r²SCAN run on Sr21In8Pb7 (Fm-3m), (100) surface, ending in Pb over 4 In finished: Δz of surface Pb (positive away from the slab center) = -0.30 Å
r²SCAN+U run on Mg2Ni2RhO6 (C2/m) finished: density of electronic states at εF = 0.42 per eV per atom
GGA-PBEsol run on ZrMoP (P-62m) finished: E_f = -1.1 eV atom⁻¹
r²SCAN run on EuGa3Pd (Cmcm, no. 63), (001) facet, outermost layer half a layer of Ga, subsurface EuPdGa finished: vacuum work function = 3.9 eV
PET-OMat-S (machine-learned potential) run on AgAl4 (R-3m), on the lattice of CoAl4 finished: minimum optical phonon frequency ω_min at the Γ point (imaginary modes negative) = 89.39 cm⁻¹
r²SCAN run on LaAg4Ga2 (Cmmm) finished: density of electronic states at εF = 0.45 per eV per atom
r²SCAN run on Ti5Sn3As (P63/mcm) finished: atomic volume = 18 Å³ per atom
r²SCAN run on wurtzite OZn, migration of the Ag interstitial, q=+1 (remark: this method missed its lab check) finished: barrier height for (0 0 1) in-plane migration = 0.41 eV
HSE run on GeO3Sr (P-1, no. 2) finished: computed Eg (direct) = 5.25 eV, computed band gap including spin-orbit coupling = 5.25 eV; vs experiment: GeO3Sr (cubic perovskite, Pm-3m): smallest direct gap = 3.5 eV, band gap = 2.7 eV
r²SCAN run on DyGe2Pt2 (P4/nmm, no. 129) finished: E_f = -0.9 eV atom⁻¹
MS-PBEl run on CdGaSSb (R3m, no. 160), -2.4% biaxial strain parallel to (11-20) finished: E_strained − E_unstrained = 10.51 meV atom⁻¹, average of the two in-plane principal stresses (tension taken as positive) = -2.577 GPa
r²SCAN+rVV10 run on amorphous Si55Ge34Ca11 oxide (remark: a learned potential made the glass) finished: volumetric mass density = 2.95 g/cm^3
r²SCAN+rVV10 run on MgSe6Tl2U2 (C2/m, no. 12) finished: Mg–Se nearest-neighbor distance = 2.77 Å, U–Se nearest-neighbor distance = 2.82 Å, Tl–Se nearest-neighbor distance = 3.28 Å
r²SCAN run on IrNiZr (Imma, no. 74) finished: crystal density = 12.43 g/cm^3, energy relative to competing phases = 40 meV atom⁻¹, cohesion energy = 6.47 eV atom⁻¹, Fermi-level density of states = 1.05 per eV per atom
r²SCAN+U+rVV10 run on C12H18MnO14S2 (P-1, no. 2) finished: mean Bader basin volume V_Bader of Mn = 10.1 Å³, mean Bader basin volume V_Bader of H = 2.6 Å³, mean Bader basin volume V_Bader of C = 8.8 Å³, mean Bader basin volume V_Bader of O = 16.7 Å³, mean Bader basin volume V_Bader of S = 23.3 Å³
r²SCAN+rVV10 run on GeS6SiSn (Fdd2, no. 43) finished: magnetization M = 0.0 μB/atom